Calculated properties

In5Al2As4P3 [R3m], [1-100]–[0001] shear strain: +6.75% by HSE06 hybrid DFT => mean nearest-neighbour distance 2.505 Å, shortest P–neighbor distance in the first coordination shell 2.363 Å, distance from phosphorus to the furthest atom in its first coordination sphere 2.571 Å
C10H6Cl2N2S2 [P-1] by r2SCAN+rVV10 => 45 component of the elastic stiffness tensor in Voigt notation 1.1 GPa, 46 component of the elastic stiffness tensor in Voigt notation -1.8 GPa, 56 component of the elastic stiffness tensor in Voigt notation 0.7 GPa
cobalt antimony sulfide [Pca21] by r2SCAN meta-GGA => hole effective mass along the b axis 0.43 m₀, hole effective mass along a 0.91 m₀, hole effective mass along c 1.2 m₀
In4NAsSb2 [P3m1] by OFR2 (remark: doubtful: it includes the strain energy of another functional's geometry) => ΔHf 0.04 eV per atom
Pd5Si2 [C2/c] by r2SCAN meta-GGA => compression modulus 166 GPa
CuGeF4 [C2/c], under 3 GPa by DFT (PBEsol) => mean atomic volume 12.2 Å³/atom
Na2CdSiSe4 [I-42m] by MACE-MPA-0 (machine-learned potential) => ΔHf -0.78 eV per atom
Ba2CuGa3Al4 [P-4m2] by r2SCAN meta-GGA => worst-axis ρ0λ 46.6 ×10⁻¹⁶ Ω m²
ThPdPH [P-6m2] by r2SCAN meta-GGA => ΔHf -1.08 eV per atom
TaIrCo4 [F-43m], (001) in-plane biaxial strain of +1.5% by r2SCAN meta-GGA (remark: doubtful) => orbital part of the moment on the most strongly magnetic element 0.067 μ_B, energy difference ΔE with respect to the unstrained lattice 5.825 meV atom⁻¹, half-trace of the in-plane stress tensor (compression negative) 5.290 GPa
manganese carbonate [P2/c], (0 1 0) surface, slab thickness = 14.3 Å by HSE06 hybrid DFT (remark: not the ground state) => calculated E_gap 4.44 eV
AgPdZr2F11 [C2/m], (11-1) surface, ending in F over AgF and F, from the bulk band edges by HSE06 hybrid DFT => surface electron affinity χ 4.04 eV
Ba2IrO4 [I41/acd], iridium-193 Mössbauer spectra by r2SCAN meta-GGA => δ(Ir) relative to metallic Ir -1.43 mm/s
Cs2ZnGe3Se8 [P212121] by optB86b-vdW => mean atomic volume 29.9 Å³/atom [observed: volume 30.14 Å³/atom (293 K, diffraction)]
SrSn0.625Hf0.375O3 [I4/mcm], statistically disordered mixed crystal by r2SCAN meta-GGA (remark: The cell didn't keep the structure that is given, since the atoms of one kind of site moved 0.32 Å together, so its values are those of a distorted form) => average Hf–O bond length 2.07 Å, average Sn–O bond length 2.06 Å
K2USbO6 [Fm-3m] by r2SCAN+U shifted to the HSE06 gap => zero-frequency electronic refractive index 1.93, electronic part of the relative permittivity (εel) 3.73, refractive index at a wavelength of 589 nm 1.97, νd 34, photon energy at which the direct absorption coefficient reaches 1 μm⁻¹ 4.92 eV, calculated excess of the optical onset over the energy gap 1.35 eV